First-principles data

We ran PBEsol+D4 on tetragonal MgCuO₂ (No. 123) and found that its atomic volume is 9.8 Å^3/atom. When CsNaVTe3 (Cmcm) is calculated with r²SCAN+rVV10, the atomic volume is 36.5 Å^3/atom. We ran DFT-r2SCAN on orthorhombic Ti$_{6}$NbAl$_{5}$ (Cmmm) (+1.6% biaxial strain in the (010) plane) and found that its atomic volume is 16.6 Å^3/atom. When orthorhombic NiPd$_{4}$Al (Cmmm) is calculated with DFT-r2SCAN, the atomic volume is 13.9 Å^3/atom. When triclinic Ti$_{4}$V$_{2}$Mo$_{5}$ (P$\bar{1}$) is calculated with DFT-r2SCAN, the atomic volume is 15.5 Å^3/atom. When cubic Fr$_{2}$LiAmI$_{6}$ (Fm$\bar{3}$m) is calculated with r²SCAN+rVV10, the atomic volume is 43.2 Å^3/atom. We ran optB88-vdW on Ca2La2Ir (P4/mmm) and found that its atomic volume is 36.5 Å^3/atom. When tetragonal Na$_{2}$TlNbO$_{4}$ (I$\bar{4}$2m) (-1% biaxial strain in the (001) plane) is calculated with r²SCAN+D3(BJ), the atomic volume is 16.1 Å^3/atom. When Sr2MnO3 (Immm) is calculated with DFT-HSE06, the atomic volume is 14.8 Å^3/atom. We ran r²SCAN+rVV10 on monoclinic Lu$_{2}$Si$_{2}$O$_{7}$ (C2/m) (at 8 GPa) and found that its atomic volume is 11.8 Å^3/atom. When Lu2Si2O7 (C2/m) at ambient pressure is measured, the volume is 12.51 Å³/atom (293 K, diffraction). When orthorhombic ordered Ge$_{0.75}$Si$_{0.25}$ (Pmma) is calculated with DFT-HSE06, the atomic volume is 22.1 Å^3/atom. When hexagonal Th$_{2}$HfB$_{6}$C$_{3}$ (P6/mmm) is calculated with DFT-r2SCAN, the atomic volume is 11.3 Å^3/atom.